formula, symmetry, case, theory, remark, result, measured
ordered ZnTe0.5Se0.5, Cm, "point defect Se_Te, 2a position (0.68, 0, 0.54), optimal growth conditions for forming this defect", r²SCAN+rVV10 with HSE06 band edges, -, "E_f(q = 0, E_F = E_VBM) 0.12 eV", -
YRh2Ge2, I4/mmm, -, DFT (r2SCAN), -, average Bader charge of Y 1.77 e; average Bader charge of Rh -0.70 e; average Bader charge of Ge -0.18 e, -
ordered Pd2Sb0.5As0.5, Cmc2_1, -, DFT (r2SCAN), -, bare intraband plasma frequency ħω_p 2.98 eV; smallest principal value of unscreened ħω_p 2.90 eV; lowest bulk plasmon energy 16.73 eV; quasi-static Q_LSPR (−ε_1/ε_2) at 633 nm 0.29; α_s (opaque sample) 39 %; T_vis of a 10 nm film 26 %, -
tetragonal ZnSnAs2 (100)/tetragonal MgSiAs2 (001) stack, -, -, r²SCAN+rVV10, not checked against measurements, valence band discontinuity ΔE_v (positive if higher in ZnSnAs2) 0.45 eV; conduction band discontinuity ΔE_c (positive if higher in ZnSnAs2) -0.72 eV, -
AlVTe2O8, P2_1/c, -, hybrid DFT (HSE06), -, calculated E_g^dir 3.99 eV, band gap 2.9 eV (UV-vis diffuse reflectance)
Ti6AlSb, Amm2, -, DFT (r2SCAN), -, bulk modulus K 120 GPa, -
Ca2Au3ZnGa4, P-4m2, -, DFT (r2SCAN), -, average volume per atom 19.9 Å^3/atom, -
Cs4IrS2O2, P-1, -, DFT (r2SCAN), doubtful: the cell and its end members may not have kept one structure, formation energy referenced to the C2/m phases of Cs4IrO4 and Cs4IrS4 -1.274 meV per atom, -
InSiP3, Pnma, temperature: 600 K, DFT (r2SCAN), -, κ_L along a 1.9 W/(m·K); lattice thermal conductivity along the b axis 2.4 W/(m·K); lattice part of the thermal conductivity along c 1.2 W/(m·K), -
CoOs(NH3)6(SCN)6, P-1, -, r²SCAN+rVV10, -, electric field gradient (EFG) V_zz at cobalt nuclei -1.03 ×10²¹ V/m²; Co-site field-gradient asymmetry parameter 0.52; Co quadrupolar coupling magnitude 10.5 MHz; max. NQR freq. (Co) 2.18 MHz, -
Ga2TeSe, C2/m, "sheet, 2 layers", PBEsol+D3(BJ), -, conduction-band effective mass 0.18 mₑ, -
BaAg2ZnF8, P-1, -, DFT (r2SCAN), -, average Bader charge of Ag 1.24 e; average Bader charge of Ba 1.74 e; average Bader charge of Zn 1.55 e; average Bader charge of F -0.72 e, -
Sc2Ni4Cu2Ga5, Pm-3, -, DFT (r2SCAN), -, calculated density 7.47 g/cm³; energy relative to competing phases 14 meV per atom; E_coh per atom 4.24 eV atom⁻¹; DOS at E_F 0.54 per eV per atom, -
Mg2In3TiS8, R-3m, -, DFT (r2SCAN), -, bulk modulus divided by modulus of rigidity 2.78; longitudinal sound velocity 5.41 km s⁻¹; S-wave velocity V_S 2.67 km s⁻¹; average sound velocity 3.00 km s⁻¹; T_Debye 319 K; minimum lattice contribution to the thermal conductivity 0.76 W/(m·K), -
MnPt3O8, R-3m, temperature: 300 K, r²SCAN+rVV10, -, κ_L along a 130 W/(m·K); lattice thermal conductivity along the b axis 130 W/(m·K); lattice part of the thermal conductivity along c 5.2 W/(m·K), -
"cubic Ni3Si (100)/cubic MgO (100) interface, lattice match 2", -, -, r²SCAN+rVV10, -, shortest film–substrate distance 2.22 Å; dipole potential step across the interface 2.34 eV, -